Simulation summary

crystal  space group  case  experiment  method  remark  result
MgZn2-type BaMg$_2$  -  -  -  GGA-PBEsol  -  bulk elastic modulus 23 GPa
BaBr$_2$Cl$_4$  I4/mmm  -  -  r²SCAN  -  net magnetic moment μ 0.00 Bohr magnetons per atom
LiNO3  R-3c  +2.4% biaxial strain in the (0001) plane  -  PBE+D4  -  E(ε) − E(0) 3.888 meV/atom; average in-plane normal stress (+ tensile, − compressive) 2.493 GPa
BeP2O6  C2/c  -  -  r²SCAN+rVV10  -  formation enthalpy -2.49 eV/atom
ε-TiH2  I4/mmm  at 12 GPa  TiH2 (I4/mmm) at ambient pressure: a = 3.163, c = 4.391 Å; TiH2 (tetragonal, I4/mmm) at ambient pressure: density = 3.9 g/cm³  GGA-PBEsol  -  lattice parameter along the a axis 3.126 Å; lattice parameter c 3.982 Å; density 4.258 g/cc; nearest-neighbor distance averaged over all atoms 1.853 Å; shortest H nearest-neighbour distance 1.853 Å; largest H–ligand distance in the first coordination shell 2.210 Å
Li$_2$SiP$_2$  I$\bar{4}$2d  -  -  r²SCAN  -  density 1.96 g/cc; E$_{coh}$ per atom 3.50 eV/atom
W$_2$Ag  P$\bar{3}$m1  -  -  RPBE  -  calculated band gap 0.00 eV
Tl$_2$Te$_3$ (dithallium tritelluride)  Pbam  -  Tl2Te3 (Cc): volume = 32.91 Å³/atom (diffraction)  r²SCAN  -  cell volume per atom 36.4 A^3/atom
AlScIn$_2$N$_4$  R3m  -  -  vdW-DF-cx  -  calculated band gap 1.46 eV
Y$_2$NiCrO$_6$  P2$_1$/c  -  -  r²SCAN  -  cell volume per atom 10.8 A^3/atom
CuRhSe$_2$  P$\bar{3}$m1  -  -  r²SCAN+rVV10  -  density 7.95 g/cc; E$_{hull}$ (compound itself excluded from the hull) 101 meV/atom; E$_{coh}$ per atom 4.16 eV/atom
ordered InSe$_{0.5}$S$_{0.5}$  R3m  +1.12% shear strain between [1-100] and [0001]  -  DFT-LDA  -  minimum optical phonon frequency ω$_{min}$ at the Γ point (imaginary modes negative) 42.50 cm^-1
TiSi2C3  I-4m2  +1% biaxial strain in the (001) plane  -  GGA-PBEsol  -  calculated minimum direct energy gap 0.763 eV
Ca$_3$Al$_4$Si$_2$  P$\bar{6}$2m  -  -  r²SCAN  -  density 2.25 g/cc; E$_{hull}$ (compound itself excluded from the hull) 27 meV/atom; E$_{coh}$ per atom 3.72 eV/atom; D(E$_F$) 0.33 per eV per atom
Hf$_3$Mo$_3$BeAs$_2$  P$\bar{6}$2m  -  -  r²SCAN  the magnetic order is undecided  net magnetic moment μ 0.04 Bohr magnetons per atom
Mg$_3$I$_5$Cl  P31m  -  -  r²SCAN+rVV10  -  net magnetic moment μ 0.00 Bohr magnetons per atom
AlB2-type NbB2  P6/mmm  -  formation enthalpy = -180 kJ/mol (one of five measurements, from −0.60 to −0.85 eV, at 298 K)  GGA-PBE  -  formation enthalpy -0.69 eV/atom
CsN2  I4/mmm  -  -  revPBE  -  cell volume per atom 27.7 A^3/atom
TaWN2  P-6m2  -  -  PET-OMat-S (machine-learned potential)  -  formation enthalpy -0.69 eV/atom
Cs$_2$MnO$_4$ (caesium manganate)  P$\bar{1}$  -  -  r²SCAN+U  -  formation enthalpy -1.67 eV/atom
Pb$_3$SnSe$_3$I$_2$  P3m1  -  -  r²SCAN+rVV10  -  density 6.98 g/cc; E$_{hull}$ (compound itself excluded from the hull) 25 meV/atom; E$_{coh}$ per atom 3.27 eV/atom
CaFe2O4-type NaCr$_2$O$_4$  -  -  -  r²SCAN+U+rVV10  -  largest local moment 2.18 μ_B; magnetization 0.86 T; magnitude of the spin polarisation of the Fermi-level density of states 100 %; ferromagnetic stabilization energy relative to the lowest competing magnetic order 13 meV per magnetic atom
B1 scandium monoantimonide  -  -  a = 5.86 Å (rock-salt)  GGA-PBEsol  -  density 5.649 g/cc; nearest-neighbor distance averaged over all atoms 2.904 Å; lattice parameter along the a axis 5.809 Å; mean bond length between the Sb site and its 6 nearest neighbours 2.904 Å
Ca$_{11}$Sb$_{10}$  I4/mmm  -  -  r²SCAN+rVV10  -  net magnetic moment μ 0.00 Bohr magnetons per atom
Co$_2$RhAl$_3$  P$\bar{3}$m1  -  -  revTPSS  doubtful: it includes the strain energy of another functional's geometry  formation enthalpy -0.74 eV/atom
W$_2$VN$_3$  P$\bar{6}$m2  -  -  GGA-PBEsol  doubtful  ρ(300 K) 20.6 μΩ-cm
WMoN  I$\bar{4}$m2  -  -  GGA-PBEsol  -  cell volume per atom 11.8 A^3/atom
geikielite (magnesium metatitanate)  -  at 2.5 GPa  MgTiO3 (R-3) at ambient pressure: Debye temperature = 687 K (from elastic constants, from the density and sound velocities measured by Liebermann); MgTiO3 (ilmenite structure, R-3) at ambient pressure: longitudinal speed of sound = 8.38 km/s (polycrystal), transverse speed of sound = 4.49 km/s (polycrystal)  PET-OMAD-S (machine-learned potential)  -  elastic tensor component C$_{44}$ 86.07 GPa; Poisson's ratio (Voigt–Reuss–Hill average) 0.285; longitudinal sound velocity v$_l$ (polycrystalline) 8.685 km/s; polycrystalline transverse sound velocity 4.759 km/s; Debye characteristic temperature from elastic data 732.1 K
BiTe2  C2/m  -  -  r²SCAN+rVV10  -  cell volume per atom 36.9 A^3/atom
RbMgCl$_3$ (rubidium magnesium trichloride)  Pm$\bar{3}$m  -  -  r²SCAN  -  TDDFT absorption depth at 30.4 nm 99.5 nm; TDDFT absorption depth at 58.4 nm 9.0 nm; R(30.4 nm) from TDDFT 0.46 %; R(58.4 nm) from TDDFT 10.1 %; ratio of the absorption depth at 30.4 nm to that at 58.4 nm 11.1
ZnGaAsTe  Pmn2$_1$  -  -  HSE  -  calculated minimum direct energy gap 1.35 eV
ZnGa$_2$SnAs$_4$  I$\bar{4}$  -  -  r²SCAN  -  formation enthalpy -0.35 eV/atom